Calculated properties

formula, symmetry, case, functional, remark, result, experimental value
Rb3PrBi2Se6, C2/m, -, r2SCAN+rVV10, 4f levels left out, calculated least direct gap 2.33 eV, -
LaGaO3, P4/mbm, -, DFT-r2SCAN, -, shear modulus 103 GPa; Young's modulus 263 GPa; Poisson ratio 0.27; density 7.25 g/cm³; hydrostatic bulk modulus 193 GPa; universal anisotropy index 0.10, "LaGaO3 (Pnma): bulk modulus = 172 GPa (isothermal equation of state from diffraction to 2.2 GPa); LaGaO3 (perovskite, Pnma): density = 7.208 g/cm³ (from unit-cell volume)"
BaFe2C2, I4/mmm, "neutral v_Ba, 25-atom cell", DFT-HSE06, -, density of states within about 0.4 eV of the Fermi level 0.417 states/eV per atom, -
Sn2Se3, R-3m, "sheet, 3 layers", PBEsol+D3(BJ), doubtful, cleavage energy 0.69 J/m2, -
karelianite (vanadium(III) oxide), -, -, PBE+U, in its own antiferromagnetic order, net moment 0.00 μB/atom, -
ScZrCu2, P4/mmm, -, DFT-r2SCAN, -, quadrupole coupling size (Zr) 10.3 MHz; highest NQR line (Zr) 3.10 MHz; field gradient Vzz (Cu) 0.58 ×10²¹ V/m²; field gradient's asymmetry (Cu) 0.00; quadrupole coupling size (Cu) 3.08 MHz; highest NQR line (Cu) 1.54 MHz, -
TlHg5Cl11, C2/m, -, DFT-HSE06, -, calculated least direct gap 4.27 eV; calculated band gap with spin-orbit coupling 3.72 eV; calculated least direct gap with spin-orbit coupling 4.27 eV, -
TiVCrMn, P4mm, -, DFT-PBEsol, -, calculated band gap 0.00 eV, -
NZP (NZP), -, -, DFT-HSE06, -, electronic permittivity 2.72; refractive index 1.65; birefringence 0.003; reflectance below the gap 0.060; electronic polarisability 22.3 Å³ per formula unit, -
CdHgS2, C2, +2.4% biaxial strain in the (010) plane, DFT-r2SCAN, doubtful, mean electronic relative permittivity 7.488; long-wavelength refractive index (mean over directions) 2.736, -
Ba2Pt4CuGe3, P-4m2, -, DFT-r2SCAN, -, mean Bader charge (Ba) 1.31 e; mean Bader charge (Pt) -0.92 e; mean Bader charge (Cu) 0.17 e; mean Bader charge (Ge) 0.31 e, -
KInMo2O8, Pnma, -, DFT-r2SCAN, elastically unstable, elastic constant (C44) -0.5 GPa; elastic constant (C55) 29.5 GPa; elastic constant (C66) 30.4 GPa, -
Sc4RhCu2Ag, R-3m, -, DFT-r2SCAN, -, states at the Fermi level 0.71 per eV per atom, -
melt-quenched amorphous Si4N2O5, -, "N_O, mean over sites, Fermi level at the valence band's top, against N2 molecules and O2 molecules", DFT-HSE06, this method failed its lab check in oxides; a learned potential made the glass; HSE06 spreads holes too much in silica, formation energy (charge +1) 5.02 eV; formation energy (charge 0) 5.31 eV; formation energy (charge -1) 7.22 eV, -
Mg6Pt5Ag, P2/m, -, DFT-r2SCAN, -, interband ε2 (0.5 eV) 86; interband ε2 (0.75 eV) 40; interband ε2 (1 eV) 26; interband ε2 (1.25 eV) 20; interband ε2 (1.5 eV) 20; interband ε2 (2 eV) 15, -
YAl3N4, Cm, at 300 K, DFT-r2SCAN, -, frequency below which heat is carried (50%) 109 cm-1; frequency below which heat is carried (90%) 319 cm-1, -
CdFe2Br8, C2/m, -, r2SCAN+U+rVV10, -, net moment 0.00 μB/atom, -
Na2ZnSbH, P21/m, -, DFT-r2SCAN, -, "electrons per atom (filled shells, Zn 3d) 10; band centre from the valence band top (filled shells, Zn 3d) -7.02 eV; electrons per atom (filled shells, Sb 5s) 1.7; band centre from the valence band top (filled shells, Sb 5s) -8.40 eV; electrons per atom (filled shells, Sb 5p) 4.7; band centre from the valence band top (filled shells, Sb 5p) -1.27 eV", -
Sn3Si2, R-3m, -2% biaxial strain in the (0001) plane, vdW-DF-C09, -, volume 28.4 Å³/atom, -
akimotoite (magnesium metasilicate), -, "Re_Si, 1 in 8", DFT-HSE06, "doubtful: differences from other cells or methods may come from unequal k-meshes, smearings or other settings", largest spin moment on one atom 1.713 μB, -
AgCuGa2O4, P-6m2, "F_O, site 2g at 0 0 0.18, in the growth that favours it most", r2SCAN with HSE06 band edges, -, formation energy with Fermi level in mid gap 1.07 eV, -
CeNiAl4 (001) surface, Cmcm, "top layer half a layer of Al, then Al and CeNiAl", DFT-r2SCAN, -, outer atoms move out from slab middle (Al) -0.41 Å, -
Sc4PdCu2Ga, R-3m, "+1% biaxial strain in the (11-20) plane, other dimensions held", DFT-PBEsol, -, "density of states within about 0.2 eV of the Fermi level 0.753 states/eV per atom; energy relative to the unstrained cell 2.227 meV/atom; mean in-plane stress, positive in tension 2.231 GPa", -
K3O(NO2), I4cm, -, DFT-HSE06, -, calculated least direct gap 1.39 eV, -